DFT results

At the r2SCAN+rVV10 with HSE06 band edges level, SiSe2(100) covered by Li2PdO2(011) shows a valence offset (film less substrate) of 1.00 eV and a conduction offset (film less substrate) of 1.59 eV.

At the r2SCAN with HSE06 band edges level, Si on the Al site (SiAl) in Ag2Al2Se3S in C2, monoclinic (in the growth that favours it most) shows a formation energy with Fermi level at valence band top (charge +1) of -0.67 eV and a formation energy with Fermi level at valence band top (charge -1) of 3.82 eV.

According to r2SCAN+rVV10, Ca2Ge(001) on a ZnSe(111)A substrate has a work of separation of 1.20 J/m², a shortest distance across of 2.43 Å and an interface dipole of -1.03 eV.

According to HSE06, sulvanite-type Cu3VTe4 in P-43m has a theoretical least direct gap of 1.34 eV and a theoretical band gap with spin-orbit coupling of 0.99 eV.

According to r²SCAN, ZrRu2Si2 in I4/mmm, tetragonal has a colour CIELAB (L*) of 72, a colour CIELAB (a*) of 2, a colour CIELAB (b*) of -2 and a colour CIELAB (C*) of 3.

According to r²SCAN, NaCaN4 in I41/amd, tetragonal has a spin polarisation of the current, negative for the minority spin of 0.00 %, a lowest plasma frequency of any direction of 2.07 eV, a highest plasma frequency of any direction of 2.40 eV, a resistivity times mean free path of 29.7 10⁻¹⁶ Ω m², a resistivity times mean free path, along the best axis of 25.1 10⁻¹⁶ Ω m² and a resistivity times mean free path, along the worst axis of 32.7 10⁻¹⁶ Ω m².

At the r2SCAN+U level, Ba2NiFe10Sn2O22 in P-3m1, trigonal shows a formation energy of -1.92 eV per atom.

At the r2SCAN with HSE06 band edges level, crystalline W3ZrN4/ZrO2, with 2 interfacial O atoms per nm² (remark: a learned potential made the glass; doubtful) shows a hole barrier of 3.938 eV.

According to r²SCAN, KAlP4O12 in C2/m, monoclinic (at 600 K) has a lattice thermal conductivity within one 100 nm grain (b) of 1.1 W/(m K).

At the r²SCAN level, Ca3Ir2Si3 in Cmcm shows a formation energy of -0.77 eV per atom.

According to r²SCAN, TmRuB2 in Pnma, orthorhombic has a field gradient Vzz (Ru) of 6.35 ×10²¹ V/m², a field gradient's asymmetry (Ru) of 0.79, a quadrupole coupling size (Ru) of 70.6 MHz, a highest NQR line (Ru) of 19.3 MHz, a field gradient Vzz (B) of 0.35 ×10²¹ V/m² and a field gradient's asymmetry (B) of 0.71.

At the r2SCAN + spin-orbit coupling level, CaCrFeC2 in I-4m2, tetragonal shows an orbital moments (spins along a, Cr) of -0.011 μB and an orbital moments (spins along a, Fe) of 0.040 μB.

At the r²SCAN level, NiAuSn in F-43m shows a mean Bader charge (Ni) of -0.10 e, a mean Bader charge (Au) of -0.58 e and a mean Bader charge (Sn) of 0.68 e.

At the r2SCAN+rVV10 level, CaMoO4(001) on an YNbO4(010) substrate shows a work of separation of 1.43 J/m², a shortest distance across of 2.41 Å and an interface dipole of -0.214 eV.

According to SevenNet-l3i5 (machine-learned potential), Ba4SbBr5 in C2/m, monoclinic has a volume of 42.8 Å³ per atom.

At the r2SCAN+U level, Y2CuPdO6 in P21/c, monoclinic shows an energy above hull of 37 meV/atom and a density of 6.49 g/cm³.

At the r2SCAN+rVV10 level, amorphous (Ta2O5)0.595(Nb2O5)0.162(ZrO2)0.198(La2O3)0.045 (remark: a learned potential made the glass) shows a harmonic heat capacity (500 K) of 0.389 J/(g K) and a harmonic heat capacity (600 K) of 0.403 J/(g K).

At the r2SCAN+U level, NiGa2O4 in P4122 (at 600 K) shows a frequency below which heat is carried in 100 nm grains (50%) of 99 cm-1 and a frequency below which heat is carried in 100 nm grains (90%) of 228 cm-1.

At the r2SCAN+rVV10 with HSE06 band edges level, Y3TaO7(110) covered by ε-GaSe(0001) shows a valence offset (film less substrate) of 1.50 eV and a conduction offset (film less substrate) of -1.78 eV.

At the WC level, CsNaPH in P3m1, trigonal shows a lowest optical phonon at the zone centre (negative if imaginary) of 85.42 cm⁻¹.

At the r²SCAN level, Ba3AlGe3 in Imm2, orthorhombic shows an elastic constant (C11) of 78.5 GPa, an elastic constant (C12) of 20.1 GPa, an elastic constant (C13) of 12.9 GPa, an elastic constant (C22) of 70.4 GPa, an elastic constant (C23) of 22.4 GPa and an elastic constant (C33) of 72.4 GPa.

At the r²SCAN level, Zr2NbAu in P4/mmm, tetragonal shows a lattice constant a of 3.449 Å, a lattice constant c of 6.716 Å, a density of 9.820 g/cm³ and a mean distance to the nearest neighbour of 2.950 Å.

According to r²SCAN, Ca5Ge3O11 in P-1, triclinic (at 600 K) has a lattice thermal conductivity (a) of 1.5 W/(m K), a lattice thermal conductivity (b) of 1.5 W/(m K) and a lattice thermal conductivity (c) of 1.2 W/(m K).

At the r2SCAN+rVV10 level, Nb2CrRu in Fm-3m shows a density of states within about 0.2 eV of the Fermi level of 0.400 states/eV per atom.

At the r²SCAN level, the (210) surface of rock salt RbF in Fm-3m, cubic (top layer RbF, then RbF) shows an outer atoms move out from slab middle (Rb) of -0.04 Å and an outer atoms move out from slab middle (F) of -0.11 Å.

According to r²SCAN, Mn3TiSe6 in R3, rhombohedral (at 300 K) (remark: metallic, and in good metals electrons carry most of the heat; the lattice part leaves out scattering by electrons, so may be too high) has a lattice thermal conductivity within one 100 nm grain (a) of 1.4 W/(m K), a lattice thermal conductivity within one 100 nm grain (b) of 1.4 W/(m K) and a lattice thermal conductivity within one 100 nm grain (c) of 1.9 W/(m K).

According to r2SCAN+U+rVV10, VHCl4 in C2/c, monoclinic has a net magnetic moment of 0.33 μB per atom.

According to HSE06, AgLiZnTe2 in P3m1, trigonal has a theoretical band gap of 1.30 eV.

At the r²SCAN level, MoCoB in Pnma shows a quadrupole coupling size (Co) of 24.4 MHz, a highest NQR line (Co) of 5.13 MHz, a field gradient Vzz (B) of -0.27 ×10²¹ V/m², a field gradient's asymmetry (B) of 0.17, a quadrupole coupling size (B) of 0.267 MHz and a highest NQR line (B) of 0.134 MHz.

At the r²SCAN level, Cs5Au4I in P4/mmm, tetragonal shows an energy above hull of 13 meV/atom, a cohesive energy of 2.47 eV/atom, a density of 6.38 g/cm³ and a formation energy with spin-orbit coupling of -0.584 eV/atom.

At the r2SCAN+rVV10 level, C6H8MnO4S2 in P21212, orthorhombic shows a volume of 9.9 Å³ per atom. In experiments on it, the volume is 10.44 Å³/atom (294 K, diffraction).

At the r²SCAN level, Cs6Ag2O in P63mc, hexagonal shows a field gradient Vzz (O) of 0.01 ×10²¹ V/m².